Measured properties

Experiments find that BaSnO3 (Pm-3m, Z = 1, powder X-ray diffraction) has a volume of the conventional unit cell of 70 Å³.